Calculated properties

compound; symmetry; case; method; remark; atomic volume [Å³/atom]; expt.
CoMn₇; Fm3̄m; -; DFT (PBEsol); "not the ground state; doubtful"; 10.3; -
Sn₀.₂₃₈Ge₀.₇₆₂O₂; P4₂/mnm; chemically disordered alloy; DFT (r2SCAN); -; 9.9; -
CoYZn₁₁; C2/m; -; DFT (r2SCAN); -; 14.8; -
Ti₃W; Fm3̄m; -; DFT (r2SCAN); -; 16.5; -
BrClI₄; C2; -; rVV10; -; 38.4; -
AlGaN₂; Pmc2₁; ε_biax = -1% in the (001) plane; DFT (PBEsol); -; 10.8; -
TiSi2-type Al₂Ru; -; ε_biax = -0.5% in the (100) plane; DFT (PBEsol); -; 13.6; -
CaLaPdAu; Amm2; -; MACE-MPA-0 (machine-learned potential); -; 25.9; -
Cl₂HK; I4/mcm; -; PET-OMat-S+D3(BJ) (machine-learned potential); -; 23.3; -
TaClF8; Pcca; -; r2SCAN+rVV10; -; 14.4; volume = 15.48 Å³/atom (diffraction)
Al₂FeMn; I4/mmm; -; DFT (r2SCAN); -; 13.4; -
Cl₃V; P3̄1m; -; HSE06+D3; -; 23.7; Cl3V (R-3): volume = 22.62 Å³/atom (diffraction)
rutile TiO2; P42/mnm; -; GFN1-xTB (tight binding); -; 9.3; volume = 10.39 Å³/atom (diffraction)
CuGeP₂; I4̄2d; -; DFT (PBEsol); -; 18.4; -
Cd₂IrNa₃O₆; C2/m; -; DFT (r2SCAN); -; 12.3; volume = 12.34 Å³/atom (diffraction)
AsGePt₆Sr₂; C2/m; -; DFT (r2SCAN); -; 21.0; -